Computed values

Within r2SCAN+U, MnVO₄ (No. 15) is found to have a K_0 of 75 GPa.
Within r²SCAN, ScWB₄ (No. 71) is found to have a K_0 of 271 GPa.
Within r²SCAN, Ca₂Zn (No. 139) is found to have a K_0 of 27 GPa.
Within r²SCAN, V₂Cu₃Sb₄ (No. 194) (spin polarization neglected) is found to have a K_0 of 113 GPa.
lutetium nickel borocarbide (No. 139) was studied in r²SCAN, where its K_0 equals 204 GPa.
Within r²SCAN, MgNiPdAl (No. 216) is found to have a K_0 of 135 GPa.
Ni₃PtSi₄ (No. 6) was studied in r²SCAN, where its K_0 equals 183 GPa.
BaMgCrF7 (P21/c) was studied in r2SCAN+U, where its K_0 equals 64 GPa.
As measured, CuGaS2 (I-42d) has a bulk modulus of 96 GPa. CuAu-ordered copper gallium disulfide was studied in LDA, where its K_0 equals 97 GPa.
Nb₃V₂Ge (No. 65) was studied in HSE, where its K_0 equals 191 GPa.
Zr₅AlSn₃ (No. 193) was studied in r²SCAN, where its K_0 equals 112 GPa.
Within r²SCAN, Sr₃MgGa (No. 63) is found to have a K_0 of 21 GPa.
MnIn2AlO6 (P-6m2) was studied in r²SCAN, where its K_0 equals 200 GPa.
CaZrTi₂O₇ (No. 2) was studied in r2SCAN+rVV10, where its K_0 equals 181 GPa.
Sc₂RuCu (No. 225) was studied in GGA-PBEsol, where its K_0 equals 128 GPa.
Ba₂YAuO₆ (No. 225) was studied in r²SCAN, where its K_0 equals 142 GPa.
NiTeSe₄ (No. 12) was studied in r2SCAN+rVV10, where its K_0 equals 41 GPa.
Within GGA-PBEsol, AlB₃PAs₃ (No. 6) is found to have a K_0 of 117 GPa.
Within PET-OMat-S (machine-learned potential), Ta₁₀VCr (No. 12) is found to have a K_0 of 188 GPa.
IrSn₂ (No. 225) was studied in HSE12s, where its K_0 equals 136 GPa.
strontium nitride fluoride (No. 166) was studied in r²SCAN, where its K_0 equals 61 GPa.
Within r²SCAN, calcium hafnate (No. 161) is found to have a K_0 of 165 GPa.
TiSn₃S₇Se (No. 160) was studied in PET-OMat-S (machine-learned potential), where its K_0 equals 37 GPa.
Within SOGGA, PtPd₂Ag₃ (No. 164) is found to have a K_0 of 177 GPa.